Laboratory data

compound	unit-cell volume (experimental) [Å³]
YS (Fm-3m, Z = 4)	163
PbTiO3 (tetragonal perovskite, P4mm, 5 atoms per cell, 298 K)	63
SnMo3 (Pm-3n, 8 atoms per cell)	132
LaRhZn (Pnma, 24 atoms per cell, single crystal, single-crystal X-ray diffraction)	497
KRhF6 (R-3, hexagonal axes, Z = 3, single crystal, 158 K, single-crystal XRD)	345
Ba3CaRu2O9 (P63/mmc, 30 atoms per cell, diffraction)	438
C10H8BrNO3 (P21, Z = 2, 100 K, diffraction)	489
Ti (BCC, Im-3m, 2 atoms per cell, above 882 C)	37
KCl (Fm-3m, 8 atoms per cell, 298 K, x-ray diffraction)	248
NaNbO3 (R-3, hexagonal axes, 30 atoms per cell, diffraction)	385
Nb3NiS6 (P6322, 20 atoms per cell, powder X-ray diffraction)	342
RbNiF3 (cubic perovskite, Pm-3m, 5 atoms per cell, metastable high-pressure phase)	68